DFT results

formula  symmetry  system  theory  calculated smallest direct gap [eV]  observed
Na2PdC2  P-3m1  -2.4% uniaxial strain along [0001]  r²SCAN  0.904  unstrained Na2PdC2 (P-3m1): smallest direct gap = 2.09 eV (powder, diffuse reflectance)
orthorhombic AgGaSTe  I212121, No. 24  -  HSE  1.571  -
Lu2MoO6  I-42m  -  B1WC  5.162  -
trigonal CaBePH  P3m1, No. 156  -  DFT-LDA  1.757  -